Crystal; Space group; Case; Theory; Result; measured
NaGdMgWO6; P2_1, #4; -; DFT (r2SCAN); "distance to the convex hull 0.0 meV per atom; cohesive energy 6.08 eV/atom; density 6.95 g/cm³; formation energy per atom including spin-orbit coupling -2.888 eV/atom"; -
Sc5ZrZn6; Cmmm; -; DFT (r2SCAN); mean combined spin moment of each Zr atom and the polarization it induces 1.36 Bohr magnetons; -
BeMg3S2Te2; R3m; -; DFT-PBEsol; "lowest optical-branch frequency at the BZ center (negative for an imaginary mode) 29.37 1/cm; one-third of the trace of the high-frequency dielectric tensor 5.420; mean long-wavelength refractive index 2.328"; -
Zn2FeCr3O8; R-3m, #166; -; r2SCAN+U; "G 77 GPa; Young's modulus 205 GPa"; -
Ni2IrGe; P4/mmm, #123; -; r2SCAN + spin-orbit coupling; "Ir orbital moment for magnetization along the c axis 0.011 Bohr magnetons; orbital magnetic moment of iridium with spins along the a axis 0.025 Bohr magnetons"; -
LiNbO3-type MgGeO3; -; -; DFT (r2SCAN); heat of formation -2.27 eV/atom; MgGeO3 (phase not stated): formation enthalpy = -1208.3 kJ/mol (298 K)
LaPtGa2Al4; P4/mmm, #123; -; DFT (r2SCAN); N(E_F) including spin-orbit coupling 0.21 per eV per atom; -
(100)-oriented YPd2Si2 surface; I4/mmm, #139; 6.1-Å-thick slab; hybrid DFT (HSE06); computed E_g 0.00 eV; bulk YPd2Si2 (I4/mmm): band gap = 0 eV (a metal, no gap)